formula	symmetry	system	theory	remark	result	measured
Sr2Hf7O16	R-3	-	PBE0	-	computed smallest direct gap 7.10 eV; theoretical density 8.92 g/cm3; E_compound − E_competing phases -1 meV per atom	-
La3Co2Sn3 intermetallic	C2/m	-	r2SCAN meta-GGA	-	5s-projected electron count per Sn site in the occupied bands 1.4; occupied Sn 5s band centre relative to E_F -7.62 eV; 5p-projected electron count per Sn site in the occupied bands 2.8; occupied Sn 5p band centre relative to E_F -2.48 eV	-
barium bismuth neptunium oxide Ba2BiNpO6	C2/m	-	HSE06 hybrid DFT	-	computed smallest direct gap 3.04 eV	-
Ag2SnGeBr6	R3	-	r2SCAN+rVV10	-	average partial charge on silver by Bader partitioning 0.52 e; average partial charge on tin by Bader partitioning 1.19 e; average partial charge on germanium by Bader partitioning 1.01 e; average partial charge on bromine by Bader partitioning -0.54 e	-
rock salt terbium antimonide	-	-	r2SCAN + spin-orbit coupling	The undoped crystal's own electrons and holes change the coefficient by 10 μV/K or more up to 10²¹ per cm³ at 300 K, up to 10²¹ at 600 K and up to 10²¹ at 900 K, and the second set's often at heavier doping and lower temperature too. Those values, of which some even have their sign reversed, hang on the overlap, and on giving electrons and holes the same relaxation time. r2SCAN can close a real gap. In the DFT code and without spin-orbit coupling, HSE06 gives these bands no gap	electrical conductivity per relaxation time σ/τ of the undoped material at 300 K 110 ×10¹⁸ per Ω m s; electrical conductivity per relaxation time σ/τ of the undoped material at 600 K 110 ×10¹⁸ per Ω m s; electrical conductivity per relaxation time σ/τ of the undoped material at 900 K 120 ×10¹⁸ per Ω m s	-
FrReF6	R-3m	-	r2SCAN meta-GGA	-	spin splitting between the valence band edges 3.62 eV; opposite-spin conduction band edge above the CBM 0.82 eV	-
InGeS3	C2/m	-	PET-OMat-S+D3(BJ) (machine-learned potential)	-	minimum optical phonon frequency ω_min at the Γ point (imaginary modes negative) 34.53 cm⁻¹	-
LaYBi intermetallic	I4/mmm	-	SOGGA	doubtful: it includes the strain energy of another functional's geometry	formation energy -0.72 eV per atom	-
MnW3(PO4)6	R3	-	r2SCAN+U	-	unsigned on-site spin magnetic moment (Mn, w/ SOC) 4.20 μB; total spin moment (SOC included) 6.84 μB per formula unit	-
Y4SiAsTe2	P2/m	-	r2SCAN+rVV10	-	elastic constant C46 19.3 GPa	-
Rb2K2CdAs2	R-3m	-	r2SCAN+rVV10	-	atomic volume 39.7 Å³/atom	-
LuNiCuZn intermetallic	R3m	-	BEEF-vdW	-	computed band gap 0.00 eV	-
F-43m CdSe(110) on I41/amd ZrSiO4(100)	-	-	r2SCAN+rVV10	-	separation work 0.76 J m⁻²; shortest nearest-neighbor distance across the interface 2.26 Å; interfacial dipole -0.07 eV	-
Ac6CrGe2S14	P1	-	r2SCAN+rVV10	-	first-neighbor distance r(Ge–S) 2.18 Å; first-neighbor distance r(Cr–S) 2.52 Å; first-neighbor distance r(Ac–S) 2.93 Å	-
Zr2NbC2	C2/m	-	r2SCAN meta-GGA	-	first-neighbor distance r(Nb–C) 2.14 Å; first-neighbor distance r(Zr–C) 2.23 Å	-
KRhAu3C6N6	P312	-	DFT (PBEsol)	-	density of states within about 0.4 eV of the Fermi energy 0.276 states/eV per atom; spin polarisation of the electronic states near the Fermi level 29.65 %; maximum atom-resolved spin moment 0.417 μB	-
ScPd2AgGa2	P-3m1	-	r2SCAN meta-GGA	-	unscreened free-carrier plasma energy ħω_p 5.82 eV; minimum unscreened plasma energy over polarizations 5.20 eV; lowest-energy plasmon 12.76 eV; −ε′/ε″ (633 nm) 0.85; α_s (opaque sample) 34 %; T_vis of a 10 nm film 41 %	-
fergusonite erbium tantalate	C2/c	-	r2SCAN meta-GGA	-	bulk elastic modulus 173 GPa	-
ruthenium iridium fluoride RuIrF6	P312	-	r2SCAN meta-GGA	-	average phonon frequency of the Ru atoms 247 cm⁻¹; average phonon frequency of the Ir atoms 182 cm⁻¹; average phonon frequency of the F atoms 353 cm⁻¹	-
magnesium telluride	R-3m	freestanding sheet, 1 monolayer	r2SCAN+D3(BJ)	-	surface ionisation energy 6.27 eV	-
zirconium tin carbide Zr6Sn2C	Fm-3m	-	r2SCAN meta-GGA	-	elastic constant C11 137 GPa; elastic constant C12 115 GPa; elastic constant C44 72.4 GPa	-
I-4 ZnIn2Se4(001) on R-3m Ba3As2O8(01-15)	-	-	r2SCAN+rVV10 with HSE06 band edges	-	valence band offset E_v(ZnIn2Se4) − E_v(Ba3As2O8) 2.96 eV; conduction band offset E_c(ZnIn2Se4) − E_c(Ba3As2O8) -1.49 eV	-
NaNb2PS10	C2/c	-	r2SCAN+rVV10	-	formation energy -0.82 eV per atom	-
defect chalcopyrite zinc gallium telluride	I-4	-	r2SCAN+rVV10	-	bulk elastic modulus 37 GPa	ZnGa2Te4 (alloy, I-42m): bulk modulus 39.8 GPa (295 K, diamond-anvil X-ray diffraction to 12.1 GPa)